Simulation summary

r²SCAN predicts that cubic VW in No. 221 has a bulk modulus of 259 GPa. r2SCAN shifted to the HSE06 gap predicts that tetragonal GaRuSbO6 in No. 102 has a refractive index at 589 nm (across c) of 2.29 and a refractive index at 589 nm (along c) of 2.51. r2SCAN+rVV10 gives monoclinic Y6Bi2SbTe3 in No. 12 a formation energy of -1.4 eV/atom. r²SCAN predicts that tetragonal Y5Rh4Pt in No. 123 has a states at the Fermi level per eV per atom of its element (Y 4d) of 0.35, a states at the Fermi level per eV per atom of its element (Rh 4d) of 0.42 and a states at the Fermi level per eV per atom of its element (Pt 5d) of 0.27. r2SCAN+rVV10 gives tetragonal LaSiBi2 in No. 123 a formation energy of -0.3 eV/atom. SCAN predicts that L12 scandium trialuminide has a formation energy of -0.5 eV/atom. As measured, ScAl3 (Pm-3m) has a formation enthalpy of -174 kJ/mol (L12 ordered cubic, 300 K). r2SCAN with HSE06 band edges gives the point defect Sr_Ba in orthorhombic BaSr2O3 in No. 71 (Δμ at the growth limit of lowest defect ΔH_f) (remark: Its formation energy is below zero at every Fermi level, so either the crystal takes up this defect in bulk, or a competing phase that would limit it isn't listed) a formation energy with Fermi level in mid gap of -0.24 eV. HSE06 gives trigonal ZnWN2 in No. 156 a computed least direct gap of 1.92 eV, a density of 11.00 g/cm³ and an energy above competing phases of 8 meV/atom.